Formula  Space group  System  expt.  Method  Remark  Volume per atom [Å³ per atom]
ScAuSn5  P4/mmm  -  -  N12  -  24.5
C18H10FeN6Ni  Pnnm  -  -  r2SCAN+rVV10  -  11.1
SrGeBr6  Fm-3m  -  -  r2SCAN  -  41.8
rhombohedral YGa5AlN7  R3m  -  -  SevenNet-l3i5 (machine-learned potential)  -  10.2
trigonal CaPtWO6  P312  -  -  PBEsol  -  12.9
VNi2Cu  P4/mmm  -  -  r2SCAN  -  11.3
tetragonal CO2  P42/mnm  -  CO2 (Pa-3): volume 14.82 Å³/atom (150 K, diffraction)  rVV10  doubtful: two programs disagree under rVV10  14.0
Li3MgMn4SiAs3  Pmm2  -  -  r2SCAN  -  17.2
trigonal ordered Hg0.5Cd0.5Te  P3221  -  -  HSE06+D3  -  29.4
Zr16In8N7F  P-3m1  no spin  -  r2SCAN  -  17.6
hexagonal BaZnBO3F  P-6  (11-20) plane strained biaxially by +1%  unstrained BaZnBO3F (P-6): volume 13.59 Å³/atom (diffraction)  PBEsol  -  13.6
tetragonal FeCo2Ge  P4/mmm  -  -  PBEsol  -  11.3
rhombohedral Y2NiZn16  R3m  -  -  r2SCAN  -  15.2
triclinic ordered Ti2Ta0.5Nb0.5  P-1  -  -  r2SCAN  -  17.5
orthorhombic LaCo2AsN  Cmcm  -  -  r2SCAN  -  14.6
orthorhombic Cs2PdBr2Cl2  Cmmm  -  -  r2SCAN+rVV10  -  37.9
trigonal CoNi3Cu8  P-3m1  -  -  r2SCAN  -  11.1
monoclinic C3H11IN2  P21/c  -  volume 10.55 Å³/atom (100 K, diffraction)  r2SCAN+rVV10  -  9.9
Sr4CoN3  Pmmm  -  -  r2SCAN  -  22.3
GdVO4  I41/amd  +1.5% uniaxial strain along [110]  unstrained GdVO4 (I41/amd): volume 13.86 Å³/atom (293 K, diffraction)  MACE-MPA-0 (machine-learned potential)  -  14.4
chalcopyrite CuBS2  -  -  -  r2SCAN+rVV10  -  13.9
rhombohedral NbTa2VC3  R3m  -  -  PBEsol  -  11.5
triclinic ScAlGa2Nb4O16  P1  -  -  PBEsol  -  10.7
monoclinic BaNiTe3  P21/m  -  -  r2SCAN  -  32.1
tetragonal Hf4RhIn  P4/mmm  (001) plane strained biaxially by -1.2%  -  PET-OMAD-S (machine-learned potential)  -  20.0
SnNbSe4  P63/mmc  -  -  r2SCAN+rVV10  -  26.5
hexagonal TiCo6Sn6  P6/mmm  -  -  r2SCAN  -  16.0
cubic Na3BaTa4O12  Im-3  -  -  r2SCAN  -  12.4
tetragonal Sr2AgAu3Ge4  P-4m2  -  -  r2SCAN  -  21.5
rhombohedral ScGa2N3  R3m  -  -  r2SCAN  -  11.7
SrCa3Te4  Pm-3m  -  -  r2SCAN  -  33.9
monoclinic Sc5CO5  C2/m  -  -  r2SCAN  -  11.9